With SevenNet-l3i5+D3(BJ) (machine-learned potential), we obtain for a two-dimensional crystal of BiSbSeTe₂ (bilayer, parallel stacking, Te over Te) a binding energy per unit area between the two layers of 0.211 J/m2.
With r2SCAN, we obtain for SrSb2O6 [P63/mcm] a crystal density of 5.40 g/cm3, an energy above the convex hull of competing phases of -100 meV atom⁻¹ and an atomisation energy per atom of 4.74 eV atom⁻¹.
With HSE06@PBE, we obtain for wurtzite BeTe [No. 186] a computed minimum direct band gap of 3.568 eV. In the lab, BeTe (F-43m) shows a smallest direct gap of 4.1 eV (298 K).
With PBEsol, we obtain for MgBe₂N₂ [No. 164] (pressurized to 4.5 GPa) a computed minimum direct band gap of 5.297 eV.
With r2SCAN, we obtain for Na₃Fe₄O₈ [No. 5] a largest site-resolved magnetic moment of 3.45 μB, a volume magnetization μ0M of 0.05 T and an energy of the lowest non-ferromagnetic order relative to the ferromagnetic state of -369 meV per magnetic atom.
With r2SCAN's bands with HSE06's correction to the gap (with spin-orbit coupling), we obtain for spinel CdAl₂O₄ (temperature: 600, carriers: holes, doping: 19) a computed band gap with SOC of 4.50 eV.
Calculations on K3Au3P2 [R-3m] with r2SCAN yield an electronic contribution to the dielectric constant from r2SCAN of 7.90.
Calculations on Ce₄AuN₄Br₃ [No. 38] with r2SCAN yield a crystal density of 7.21 g/cm3 and an atomisation energy per atom of 5.27 eV atom⁻¹.
With r2SCAN+D4, we obtain for C5H10PN [P1] a volume of 10.5 A^3/atom.
Calculations on SnS, doped with 10^19.4 cm⁻³ Na, grown at 700 °C with anion share 1 and 10^−4 bar of hydrogen, annealed at 350 °C with VASP (PBEsol) (remark: hydrogen from H2 or its compound with the anion, whichever gives it the lower chemical potential; in holes, at the solubility limit) yield a log10 of the doping limit per cubic centimeter of 20.74.
With PBEsol, we obtain for wurtzite GeC a lowest Γ-point phonon frequency excluding acoustic modes (imaginary reported as negative) of 150.0 cm^-1, an isotropic average of the lattice thermal conductivity tensor at 300 K of 249.4 W/m-K, a lattice thermal conductivity perpendicular to the c axis at 300 K of 253.7 W/m-K, a c-axis lattice thermal conductivity at 300 K of 240.8 W/m-K and a mean κ_lat of the monoisotopic crystal at T = 300 K of 844.2 W/m-K.
Calculations on Ca₆Tl₅F₂ [No. 139] (wavelength: 633, thickness: 10) with r2SCAN+rVV10 yield a minimum plasma energy over polarizations of 0.27 eV, a reflectivity at 633 nm of 80 %, a plasmonic figure of merit −ε′/ε″ at 633 nm of 2.03, a L* of 86, a CIELAB red–green component of 2 and a CIE b* of 25.
With HSE06, we obtain for TlYSe₂ [No. 166] a computed smallest direct band-gap energy Eg,dir of 2.62 eV, a crystal density of 6.42 g/cm3 and an energy above the convex hull of competing phases of -42 meV atom⁻¹. In the lab, TlYSe2 (monoclinic) shows a density of 6.34 g/cm³ (X-ray).
Calculations on marcasite-type FeSe₂ [No. 58] with PET-OMAD-S (machine-learned potential) yield a ΘD (elastic) of 456.3 K. Experiment gives FeSe2 (Pnnm) a Debye temperature of 366 K (calorimetric, near 0 K, from T^3 law).
With PBEsol, we obtain for Mg₂TiSiO₆ [No. 146] a crystal density of 3.861 g/cm3, an average nearest-neighbor distance ⟨dNN⟩ of 1.858 Å, an a of 4.922 Å, a lattice constant c of 13.56 Å, an average distance from Ti to its 6 nearest neighbors of 1.966 Å and an average distance from Si to its 6 nearest neighbors of 1.812 Å.
Calculations on Li₅BiO₅ [No. 12] with HSE06 yield a computed smallest direct band-gap energy Eg,dir of 3.56 eV.
With PBEsol with the coupling to phonons, we obtain for Sc3ZrIn2N2 [P3m1] a γ of 11.85 mJ/(mol K²).
Calculations on α-Sr3(PO4)2 [R-3m] with HSE06 yield a computed bandgap of 7.44 eV.
With PBEsol, we obtain for Ti₂TlC MAX phase an Allen–Dynes logarithmic average frequency of 28.3 meV and a λep⟨(ħω)²⟩ of 195 meV².
With r2SCAN+rVV10, we obtain for BPO₄ [No. 218] an enthalpy of formation of -2.49 eV atom⁻¹.
Calculations on BiSF [Pnma] with r2SCAN+rVV10 yield an enthalpy of formation of -1.37 eV atom⁻¹.
Calculations on FeO [No. 119] (pressurized to 6 GPa) with LDA (remark: doubtful) yield a maximum site-projected spin moment of 1.302 μB. As measured, FeO (Fm-3m) has an ordered moment of 4.03 μB (for Fe, for the composition Fe₀.₉₉O, at 8 K, by neutron diffraction, on a powder).
Calculations on hexagonal NbB₂ with PBEsol yield an a of 3.094 Å, a lattice constant c of 3.290 Å, a crystal density of 6.970 g/cm3, an average nearest-neighbor distance ⟨dNN⟩ of 2.001 Å and an average distance from Nb to its 12 nearest neighbors of 2.429 Å. Measurements on it find a = 3.089, c = 3.303 Å (ε, hexagonal) and a density of 6.98 g/cm³ (hexagonal).
With PBE+D3(BJ), we obtain for a sheet of As [Cmce] (3 layers) a cleavage energy of 0.68 J/m2.
Calculations on LiCaC2N [Cm] with r2SCAN+rVV10 yield a crystal density of 2.29 g/cm3, an energy above the convex hull of competing phases of 6 meV atom⁻¹ and an atomisation energy per atom of 5.35 eV atom⁻¹.
With PBEsol, we obtain for RaAcAu₃Pb [No. 156] a volume of 28.9 A^3/atom.
Calculations on BeSO₄ [No. 7] with PBE0 yield a computed smallest direct band-gap energy Eg,dir of 9.78 eV and a crystal density of 2.44 g/cm3. Measurements on BeSO4 (α, tetragonal, I-4) find a density of 2.44 g/cm³.
With r2SCAN, we obtain for CsNb₉Se₁₈ [No. 12] a crystal density of 4.23 g/cm3, an atomisation energy per atom of 4.72 eV atom⁻¹ and an electronic density of states at the Fermi level N(EF) of 0.488 per eV per atom.
Calculations on Li₂Ti₃Bi₄ [No. 193] with r2SCAN+rVV10 yield a crystal density of 8.30 g/cm3, an atomisation energy per atom of 3.32 eV atom⁻¹ and an electronic density of states at the Fermi level N(EF) of 0.327 per eV per atom.
With LDA, we obtain for Cr₃Sn [No. 223] a density of states N(E) averaged over approximately EF ± 0.2 eV of 0.891 states/eV per atom.
With r2SCAN+rVV10, we obtain for RbK₂PtGe₄ [No. 59] (wavelength: 633, thickness: 10) a CIELAB red–green component of 1, a CIE b* of 0.00, a CIELAB chroma C*ab of 1, an α_sol (flat surface) of 62 %, a T_vis (daylight, 10 nm thick film) of 56 % and a hyperbolic window width ΔE of 0.70 eV.
Calculations on K₄V₇O₁₆ [No. 8] with r2SCAN+U yield a volume of 18.4 A^3/atom.